Li$_5$PSe in No. 123, at the lattice parameters of Li$_5$PS / HSE06 / calculated electronic band gap 2.08 eV
HgIn$_2$PbI$_2$Cl$_2$ in No. 8 / LDA / calculated electronic band gap 1.32 eV
CaTl$_2$Br$_4$ in No. 12 / DD-r2SCANH / calculated electronic band gap 5.28 eV
Ba$_2$Ir$_2$Sn$_2$B in No. 12 / r2SCAN / calculated electronic band gap 0.00 eV
InS in No. 166 / HSE06 / calculated electronic band gap 0.70 eV [observed: InS (orthorhombic, Pnnm): band gap = 1.9 eV]
C$_3$HFTe$_3$ in No. 14, under 4 GPa pressure / r2SCAN+D4+SOC / calculated electronic band gap 0.00 eV
rhombohedral Al$_4$C$_3$, under uniaxial strain of +3% in the [11$\bar{2}$0] direction, other dimensions fixed / RS-DDH / calculated electronic band gap 1.81 eV [observed: unstrained Al4C3 (R-3m): band gap = 2.3 eV (single crystal, optical absorption)]
wurtzite ZnTe, under +3.6% shear between [1$\bar{1}$00] and [11$\bar{2}$0] / DD-r2SCANH / calculated electronic band gap 2.37 eV [observed: ZnTe (P63mc): band gap = 2.3 eV (nanostructure, micro-photoluminescence of single nanowires at room temperature)]
IrO(OH) in No. 31 / HSE06 / calculated electronic band gap 3.14 eV
Ag6 Br12 Th1 in R-3 / r2SCAN+rVV10 / calculated electronic band gap 0.00 eV
C2H8Cl3MnN in P21/c / HSE06 / calculated electronic band gap 5.53 eV
Hg$_2$SO$_4$ in No. 13 / rev-vdW-DF2 / calculated electronic band gap 1.84 eV
MgSbSe$_2$I in No. 12, +1.6% uniaxial strain parallel to [100] / PBEsol+D3(BJ) / calculated electronic band gap 1.24 eV
MgP$_3$ in No. 166 / HSE06 / calculated electronic band gap 0.00 eV
Ca$_2$LaBiO$_6$ in No. 148 / HSE06 / calculated electronic band gap 4.06 eV
ScNiC2 in P4/nmm / HSE06 / calculated electronic band gap 0.00 eV
K$_2$NaCrBr$_6$ in No. 14 / r2SCAN+U+rVV10 / calculated electronic band gap 2.19 eV
BaLaTe$_2$ in No. 12 / HSE06 / calculated electronic band gap 0.00 eV
Ge5P12Se5 in Pm / r2SCAN+rVV10 / calculated electronic band gap 0.42 eV
WMoSiGe$_3$(010) slab in No. 8, film thickness 8.2 Å / PBEsol / calculated electronic band gap 0.00 eV
ordered Hg$_{0.75}$Mg$_{0.25}$S in No. 38 / r2SCAN / calculated electronic band gap 0.51 eV
ScTi$_2$O$_5$ in No. 9 / HSE06 / calculated electronic band gap 1.46 eV
ordered Mg$_{0.5}$Zn$_{0.5}$S in No. 115, under biaxial strain of +1.5% in the (001) plane, other dimensions fixed / DD-r2SCANH / calculated electronic band gap 4.38 eV
Mg$_5$CdZn$_4$Sn$_2$ in No. 139, (001) plane strained biaxially by +1.6% / LDA / calculated electronic band gap 0.00 eV
CdGa$_2$GeAs$_4$ in No. 121, at the lattice parameters of CdGa$_2$SnAs$_4$ / HSE06 / calculated electronic band gap 0.38 eV
SnSi$_4$O$_9$ in No. 5 / HSE06 / calculated electronic band gap 4.54 eV
Li$_2$Mn$_3$AlO$_8$ in No. 12 / HSE06 / calculated electronic band gap 2.29 eV
Au2AsP2 in C2/m / HSE06 / calculated electronic band gap 0.09 eV
Ca$_2$RuSn$_2$ in No. 12 / r2SCAN / calculated electronic band gap 0.00 eV
cubic spinel CdIn$_2$O$_4$, (110) plane strained biaxially by -1% / r2SCAN / calculated electronic band gap 1.59 eV
NaUBrCl$_4$ in No. 12 / HSE06 / calculated electronic band gap 3.13 eV
Si$_2$Te$_2$I in No. 2 / HSE12 (remark: doubtful: the cells may differ in a second way, such as a distortion that only some of them made, so their differences needn't come from the stated change) / calculated electronic band gap 2.28 eV